| Crystal | Space group | System | Theory | CBM effective mass [mₑ] | lab value |
|---|---|---|---|---|---|
| C8H6ClNO4 | P-1 | - | r2SCAN+rVV10 | 5.50 | - |
| AgIn5S8 | P-42m | - | GGA-PBEsol | 0.15 | AgIn5S8 (alloy, Fd-3m): electron mass = 0.2 m_e (fit to temperature-dependent Hall data) |
| YCuSe2 | P2_1/c | - | r²SCAN | 0.36 | - |
| Fr2TlAsCl6 | Fm-3m | - | r2SCAN+rVV10 | 0.36 | - |
| cadmium metaborate (CdB2O4) | I4/m | -3.6% [001] uniaxial strain, lateral dimensions fixed | rev-vdW-DF2 | 0.63 | - |
| CsGaAsH | P3m1 | - | r2SCAN+rVV10 | 0.11 | - |
| potassium azide (KN3) | P4/mmm | - | DFT-LDA | 0.66 | - |
| KClF2 | R-3m | - | r2SCAN+D4 | 1.35 | - |